{"formula": "BaZrO₃", "sg": "No. 140", "case": "nickel-on-zirconium substitution (Ni_Zr), in the growth environment that most promotes this defect", "xc": "r²SCAN with HSE06 band edges", "remark": "further charges may be stable", "defect formation enthalpy with the Fermi energy at midgap [eV]": 0.33}
{"formula": "LiScS₂", "sg": "No. 166", "case": "(101̄1) facet, top layer a half-occupied layer of Li, then S, from the bulk band edges", "xc": "r²SCAN", "CBM depth below vacuum [eV]": 3.8}
{"formula": "Ca2Y3Se6", "sg": "C2/m", "xc": "r²SCAN+rVV10", "unscreened Drude plasma energy [eV]": 2.82, "lowest bare plasma energy over all polarisations [eV]": 2.58, "lowest plasmon energy [eV]": 1.19, "interband threshold energy Eib [eV]": 3.09, "optical transparency window width ΔE above the plasmon [eV]": 1.89, "solar absorptance αs (opaque) [%]": 74}
{"formula": "MnFeOTe", "sg": "P21/m", "case": "at 300 K", "xc": "r²SCAN", "wavenumber below which modes carry 50% of the heat in a polycrystal with 100 nm grains [cm-1]": 49, "wavenumber below which modes carry 90% of the heat in a polycrystal with 100 nm grains [cm-1]": 225}
{"formula": "Fe₃GaAl₂", "sg": "No. 123", "case": "(103) facet", "xc": "r²SCAN", "surface energy γ [J/m^2]": 1.5}
{"formula": "BaDyFe₄O₇", "sg": "No. 4", "xc": "r²SCAN+U shifted to the HSE06 gap", "n (λ = 589 nm, E at 42° to c)": 2.16, "refractive index at 589 nm in a direction 43° from the a axis": 2.26, "refractive index for 589 nm light polarised parallel to the b-axis": 2.29}
{"formula": "c-BN(001) contacted by NbAl₃", "xc": "r²SCAN", "interfacial energy [J/m^2]": 3.36}
{"formula": "BaAs₂O₆", "sg": "No. 15", "xc": "r²SCAN", "dω/dP of the highest-frequency phonon [cm-1/GPa]": 5.2, "Gruneisen parameter of the highest phonon mode": 0.37, "lowest mode gamma of vibrations at 50 cm-1 or higher": -0.6, "bulk modulus of elasticity [GPa]": 66}
{"formula": "Y₂Ni₂In", "sg": "No. 127", "xc": "phonons alone in r²SCAN, at 300 K", "300 K mean free path of conduction electrons [nm]": 5.12, "phonon-limited electrical resistivity at room temperature (r2SCAN, including any spin-orbit correction) [μΩ-cm]": 34.30}
{"formula": "Ca₂Pd₄Ge₃Sb", "sg": "No. 115", "xc": "r²SCAN", "electronic density of states at the Fermi level N(EF) [per eV per atom]": 0.44}
{"formula": "CaMgRh₂C₂", "sg": "No. 69", "xc": "r²SCAN", "mean atomic volume [Å3/atom]": 15}
{"formula": "Mg₂ZnO₃", "sg": "No. 164", "case": "ion: Mn2+, site: Mg", "xc": "a hybrid's calculation of manganese's light (HSE06 ΔSCF on r²SCAN+U's structure, scaled to measurement)", "Mn²⁺ emission energy [eV]": 1.67}
{"formula": "BaRh₁₂B₆", "sg": "No. 166", "xc": "r²SCAN", "number of electrons in occupied 5p states per Ba atom": 5.9, "centroid of the occupied Ba 5p PDOS (EF = 0) [eV]": -12.81, "number of electrons in occupied 4d states per Rh atom": 8.2, "centroid of the occupied Rh 4d PDOS (EF = 0) [eV]": -3.07, "number of electrons in occupied 2p states per B atom": 2.4, "centroid of the occupied B 2p PDOS (EF = 0) [eV]": -4.37}
{"formula": "ScGe on Si(111)", "xc": "r²SCAN with HSE06 band edges", "Schottky barrier to the conduction band [eV]": 0.249, "Schottky barrier to the valence band [eV]": 0.870}
{"formula": "K₃HoV₂O₈", "sg": "No. 164", "xc": "r²SCAN", "closest V–O contact distance [Å]": 1.64, "closest Ho–O contact distance [Å]": 2.23, "closest K–O contact distance [Å]": 2.55}
{"formula": "La₅Pb₃Sb", "sg": "No. 193", "xc": "r²SCAN", "solar absorptance αs (opaque) [%]": 52, "light transmittance τv of a 10 nm layer [%]": 27, "width of the hyperbolic region [eV]": 0.00, "mean interband ε″ (800–2500 nm)": 26}
{"formula": "K₄CdCl₆", "sg": "No. 167", "xc": "r²SCAN+rVV10", "energy above the convex hull [meV per atom]": 0.0, "cohesion energy [eV per atom]": 3.25, "ρ [g/cm3]": 2.61, "experimental value": "density 2.655 g/cm³ (single crystal, 293 K, flotation)"}
{"formula": "ZrCu", "sg": "No. 62", "xc": "r²SCAN", "CIELAB lightness L*": 78, "a*": -1, "CIE 1976 b* coordinate": 8, "chroma C*": 8}
{"formula": "MgAgAs-type HfNiSn", "xc": "BLYP", "isotropic shear modulus [GPa]": 67.0, "isotropic Young's modulus [GPa]": 168, "aggregate Poisson's ratio": 0.251, "single-crystal elastic constant C11 [GPa]": 206, "single-crystal elastic constant C12 [GPa]": 65.5, "single-crystal elastic constant C13 [GPa]": 65.5, "experimental value": "shear modulus 65.9 GPa (half-Heusler, isotropic polycrystal, printed as c44, RUS), Young's modulus 161.1 GPa (half-Heusler, polycrystal, RUS), Poisson's ratio 0.223 (half-Heusler, polycrystal, RUS)"}
{"formula": "WN₂", "sg": "No. 227", "case": "oxygen-on-nitrogen substitution (O_N)", "xc": "HSE06", "remark": "further charges may be stable", "(+1/0) defect level above the top of the valence band [eV]": 1.38, "donor ionization energy (+1/0) [eV]": 0.00}
{"formula": "La₅NiTe₂", "sg": "No. 55", "xc": "r²SCAN+rVV10", "B0 [GPa]": 50}
{"formula": "CaY2Zn2", "sg": "Cmcm", "xc": "r²SCAN", "unscreened Drude plasma energy [eV]": 2.95, "lowest bare plasma energy over all polarisations [eV]": 1.88, "lowest plasmon energy [eV]": 12.10, "localized surface plasmon resonance quality factor −ε1/ε2 at 633 nm": 0.12, "solar absorptance αs (opaque) [%]": 43, "light transmittance τv of a 10 nm layer [%]": 31}
{"formula": "NiSn2F6", "sg": "P-3", "xc": "r²SCAN+U+rVV10", "shear modulus G [GPa]": 19.8, "E-modulus [GPa]": 49.2, "transverse contraction ratio": 0.24, "ρ [g/cm3]": 5.44, "modulus of hydrostatic compression [GPa]": 28.7, "elastic anisotropy index Aᵁ": 1.1}
{"formula": "AuTe₂Cl", "sg": "No. 63", "xc": "r²SCAN+rVV10", "number of electrons in occupied 5d states per Au atom": 9.5, "centroid of the occupied Au 5d PDOS (EF = 0) [eV]": -4.99, "number of electrons in occupied 5s states per Te atom": 1.9, "centroid of the occupied Te 5s PDOS (EF = 0) [eV]": -11.98, "number of electrons in occupied 5p states per Te atom": 3.9, "centroid of the occupied Te 5p PDOS (EF = 0) [eV]": -3.85}
{"formula": "SrLi₆F₈", "sg": "No. 148", "xc": "PET-MAD-S 1.6 (machine-learned potential)", "single-crystal elastic constant C44 [GPa]": 25.54, "νH": 0.311, "polycrystalline longitudinal elastic wave velocity vl [km s⁻¹]": 5.610, "polycrystalline shear wave velocity [km s⁻¹]": 2.939, "elastic-constant Debye temperature TD [K]": 447.1}
{"formula": "BiMnIn₂Se₆", "sg": "No. 15", "xc": "r²SCAN+rVV10", "centroid of the occupied In 5s PDOS (EF = 0) [eV]": -6.40, "number of electrons in occupied 5p states per In atom": 1.6, "number of electrons in occupied 4p states per Se atom": 4.6, "centroid of the occupied Se 4p PDOS (EF = 0) [eV]": -2.57}
{"formula": "La₂Cu₂Ga₃", "sg": "No. 12", "xc": "r²SCAN", "width of the hyperbolic region [eV]": 0.00, "mean interband ε″ (800–2500 nm)": 42}
{"formula": "BiCdS2Br", "sg": "C2/m", "case": "Br on S's site, site 4i at 0.08 0 0.76, in the growth that favours it most", "xc": "r²SCAN with HSE06 band edges", "E_form at the VBM (q = +1) [eV]": -1.25, "E_form at the VBM (q = -1) [eV]": 3.53}
{"formula": "Ca₅Te₄Se", "sg": "No. 71", "xc": "r²SCAN+rVV10", "maximum phonon frequency [cm-1]": 238, "highest zone-center longitudinal optical phonon frequency [cm-1]": 238, "average phonon frequency [cm-1]": 131, "Debye characteristic temperature from the first moment of the phonon spectrum [K]": 251, "largest gap in the phonon spectrum [cm-1]": 0, "zero-point energy (ZPE) [meV per atom]": 24.3}
{"formula": "PtAu₂Ga₂Sn₂", "sg": "No. 12", "xc": "r²SCAN", "width of the hyperbolic region [eV]": 0.00, "mean interband ε″ (800–2500 nm)": 48}
{"formula": "KAuSe", "sg": "No. 63", "xc": "r²SCAN+rVV10", "shear modulus G [GPa]": 9.1, "E-modulus [GPa]": 23.7, "transverse contraction ratio": 0.30, "ρ [g/cm3]": 6.11, "modulus of hydrostatic compression [GPa]": 19.1, "elastic anisotropy index Aᵁ": 3.4}
{"formula": "ZrPtS₄", "sg": "No. 10", "case": "under uniaxial strain of -1% in the [001] direction", "xc": "TASK", "conduction-band effective mass [m_e]": 0.49}